Simulation summary

CdZn2Sb2 [P-3m1, no. 164] / revTPSS / calculated energy gap 0.00 eV
Cd2B3O6 [I-43m, no. 217] / r2SCAN / calculated energy gap 3.88 eV
HfSiC2 [R3m, no. 160], (11-20) facet, thickness t = 8.3 Å / PBE / calculated energy gap 0.74 eV
cubic Mg2Si / HSE03 / calculated energy gap 0.45 eV [experimental value: band gap 0.77 eV (cubic)]
LuI3 [R-3] / an optimally tuned hybrid with spin-orbit coupling / calculated energy gap 4.85 eV [experimental value: band gap 4.2 eV]
alpha-KHF2 [I4/mcm] / HSE06@PBE / calculated energy gap 9.46 eV
Sr3CdTa8O24 [P-31m, no. 162] / HSE06 / calculated energy gap 5.58 eV
MgCdSn2P4 [I-4, no. 82] / G0W0 with spin-orbit coupling / calculated energy gap 1.72 eV
AgMgVO4 [Pnma, no. 62] / HSE06 / calculated energy gap 3.82 eV
K2PtSe2 [Immm, no. 71] / HSE06 / calculated energy gap 1.98 eV
Pb2LaNbO6 [Pmm2, no. 25] / PBE0@PBE / calculated energy gap 3.58 eV
Be11C4N2 [P-4m2, no. 115] / HSE06 / calculated energy gap 2.36 eV
Rb2NaAu3As2 [P21/m] / HSE06 / calculated energy gap 1.23 eV
LuAgTe2 [R3m] / HSE06 / calculated energy gap 1.35 eV
InGaS3 [R3m] / G0W0 with spin-orbit coupling / calculated energy gap 2.27 eV [experimental value: InGaS3 (P61): band gap 2.73 eV (imaging spectroscopic ellipsometry)]
ZnTe [F-43m] / HSE06@PBE / calculated energy gap 2.21 eV [experimental value: band gap 2.28 eV (zincblende, 300 K)]